* Hf2Ga (I4/mcm): r2SCAN meta-GGA nearest-neighbour Ga–Ga distance 2.63 Å, Hf–Ga nearest-neighbor distance 2.85 Å
* CaTe2 (I4/mcm): r2SCAN+rVV10 shifted to the HSE06 gap refractive index extrapolated to infinite wavelength 3.10, electronic part of the relative permittivity (εel) 9.61, 589 nm refractive index 4.15, long-wavelength birefringence 0.859, optical anisotropy Δn (589 nm) 1.654, direct-transition absorption onset at α = 1 × 10⁴ cm⁻¹ 1.93 eV
* Zr2Cu2Au (P4/mbm): r2SCAN meta-GGA real part of the relative permittivity at 633 nm 3.2, imaginary part of the dielectric function at 633 nm 20
* C6H3FeN2O5 (C2/c): r2SCAN+rVV10 Pugh's ratio B/G 2.40, speed of longitudinal sound waves 4.58 km/s, transverse sound velocity 2.37 km/s, mean sound velocity vm 2.65 km/s, Debye temperature (ΘD) 366 K, theoretical minimum κL 1.1 W/mK
* MgHf2O5 (Cc), without spin polarization: r2SCAN meta-GGA average volume per atom 12.2 Å^3/atom
* MgHf2N2Se2 (R-3m): r2SCAN+rVV10 average volume per atom 16.1 Å^3/atom
* LiNbO2F2 (P21/c): r2SCAN meta-GGA Eg (r2SCAN, no SOC) 4.00 eV
* B8 MgTe: GW (G0W0 from r2SCAN) computed lowest direct bandgap 3.40 eV, quasiparticle renormalization factor Z at the VBM 0.79, renormalisation factor Z at the conduction-band minimum 0.80, computed band gap including spin-orbit coupling 1.84 eV, computed lowest direct bandgap including spin-orbit interaction 3.16 eV; vs lab value: MgTe (F-43m): band gap 3.5 eV (quoted in the Experimental column of Table 1); MgTe (phase not stated): band gap 3.5 eV (approximate)
* WMn4Ru (F-43m): r2SCAN meta-GGA average manganese spin moment with its induced spin polarisation included 2.01 μB
* LiCrSb4O8 (P-4b2): r2SCAN meta-GGA (remark: the magnetic order is undecided) magnetic moment per atom 0.21 μ_B/atom
* YCo2RhB2 (Cmmm): r2SCAN + SOC orbital moment of Co for a-axis magnetisation 0.027 μB
* I4/mmm TiH2(101) on P63mc MgTe(11-20): r2SCAN+rVV10 (remark: this method failed a lab check: work of separation) interfacial work of separation 0.54 J m-2
* MgAl2O4(110) [Fd-3m] on CdTe(110) [F-43m]: r2SCAN+rVV10 interfacial work of separation 0.482 J m-2, minimum interfacial distance 2.20 Å, interfacial dipole shift -0.127 eV
* Y2Cu3ZnAl4 (P-4m2): r2SCAN meta-GGA shear modulus 46.9 GPa, modulus of elasticity 121 GPa, Poisson's ratio 0.29, density 5.18 g/cm3, inverse volume compressibility 97.4 GPa, A^U 0.34
* Y(CN2)F (Cmcm): r2SCAN meta-GGA Y phonon band center 173 1/cm, C phonon band center 888 1/cm, N phonon band center 601 1/cm, F phonon band center 289 1/cm
* Hg4ZnTe5 (R3m): r2SCAN+rVV10 B0 44 GPa